First-principles data

| formula | symmetry | case | method | remark | atomic volume [Å^3/atom] | expt. |
|---|---|---|---|---|---|---|
| N | C2/m | at 0.5 GPa | rev-vdW-DF2 | - | 18.7 | - |
| cobalt nickel zinc germanide (CoNiZnGe) | No. 216 | - | r2SCAN | - | 11.8 | - |
| Na2Sb2STe2Se | P1 | - | r2SCAN | - | 30.9 | - |
| intermetallic W₃Mo₄ | No. 42 | - | EAM (force field) | - | 15.8 | - |
| titanium manganese phosphide (TiMnP) | No. 62 | - | r2SCAN | - | 12.9 | - |
| Cu₂Hg₀.₂₅Mn₀.₇₅SnS₄ | No. 121 | randomly substituted solid solution | r2SCAN | - | 20.6 | - |
| OsOI₂Cl | No. 12 | - | r2SCAN+rVV10 | - | 25.4 | - |
| Ti9Sn2Si2C6 | P-3m1 | - | r2SCAN | - | 13.1 | - |
| intermetallic Pd₉AgBi₂ | No. 123 | at 6 GPa | HSE06 | - | 16.0 | - |
| intermetallic Mg₆Ag₂Al | No. 71 | - | r2SCAN | - | 20.7 | - |
| holmium antimonide (Ho₂Sb₅) | No. 11 | - | r2SCAN+rVV10 | - | 27.8 | volume = 27.37 Å³/atom (diffraction) |
| YNbGa | P4/nmm | - | r2SCAN | - | 21.9 | - |
| Bi2NiPtO6 | R3 | - | r2SCAN+U | - | 12.6 | - |
| intermetallic NiPtCuIn | No. 216 | - | r2SCAN | - | 14.2 | - |
| GaB₄P₄Sb | No. 44 | - | LDA | - | 14.0 | - |
| AlAsSiSe | No. 156 | - | PET-OMat-S+D3(BJ) (machine-learned potential) | - | 23.2 | - |
| Ca₃MgAg₂Tl₆Al₃ | No. 22 | - | PBEsol | - | 24.4 | - |
| intermetallic HfMoNb | No. 129 | - | PBEsol | - | 17.8 | - |
| KZnAuSe2 | Cmme | - | r2SCAN+rVV10 | - | 26.0 | - |
| BeB₂CN₄ | No. 8 | - | rev-vdW-DF2 | - | 9.0 | - |
| MgGa₂SiN₄ | No. 121 | - | r2SCAN | - | 10.9 | - |
| MnAmSbO6 | P-31c | - | r2SCAN+U | - | 12.7 | - |
| cesium copper oxide (CsCu₆O₈) | No. 47 | - | r2SCAN | - | 14.8 | - |
| AlB₃N₄ | No. 8 | - | GFN1-xTB (tight binding) | doubtful: it relaxed to a cell whose proportions differ from the given one's by over 8% | 9.4 | - |
| Ca4Ga2Sn5 | P2/m | - | r2SCAN | - | 25.7 | - |
| ordered HgSe₀.₂₅S₀.₇₅ | No. 215 | - | Stillinger-Weber (force field) | - | 25.8 | - |
| niobium vanadium boride (NbV₂B₆) | No. 191 | - | PET-OMAD-S (machine-learned potential) | - | 8.2 | - |
| rutile tungsten dioxide | - | at 4.5 GPa | r2SCAN | - | 10.9 | WO2 (P21/c) at ambient pressure: volume = 11.09 Å³/atom (diffraction) |
| Ba3InO5 | I4/mcm | - | HSE06 | - | 18.2 | - |
| silver thiophosphate | No. 31 | +1% biaxial strain in the (100) plane | PBEsol | - | 20.8 | unstrained Ag3PS4 (Pmn21): volume = 21.32 Å³/atom (diffraction) |
| copper cadmium gallium sulfide (CuCdGaS₃) | No. 20 | - | r2SCAN+rVV10 | - | 20.4 | - |
| Ti₃Mo₃Ge₂Si | No. 189 | -1% uniaxial strain along [0001] | LAK | - | 15.8 | - |